How well do first-principles methods describe Na2UO4 (Pccn)?

Formation energy
- lab: -1880 kJ/mol, or -2.79 eV per atom (formation enthalpy, at 298 K, by solution calorimetry)
- calculated, r2SCANh: -2.822 eV/atom
- calculated, r²SCAN: -2.78 eV/atom

Volume
- lab: 14.49 Å³/atom (diffraction)
- calculated, r²SCAN: 14.86 Å³/atom
- calculated, r2SCANh: 14.74 Å³/atom
- calculated, the RPA on the volume (on PBEsol's orbitals): 15.06 Å³/atom